AgC4N3 (Ima2) by r²SCAN+rVV10 (remark: doubtful) -> lattice constant b 9.465 Å [experiment: a = 8.008, b = 10.072, c = 6.228 Å (single crystal, 250 K, single-crystal X-ray diffraction, on the paper's own axes)]
Sb2Te5 (C2/m) by rVV10 -> lattice constant b 4.266 Å, lattice constant c 9.085 Å, density 5.656 g/cm³, mean distance to the nearest neighbour 2.979 Å, β of the conventional cell 118.1 °, mean distance from Sb to its 3 nearest neighbours 2.955 Å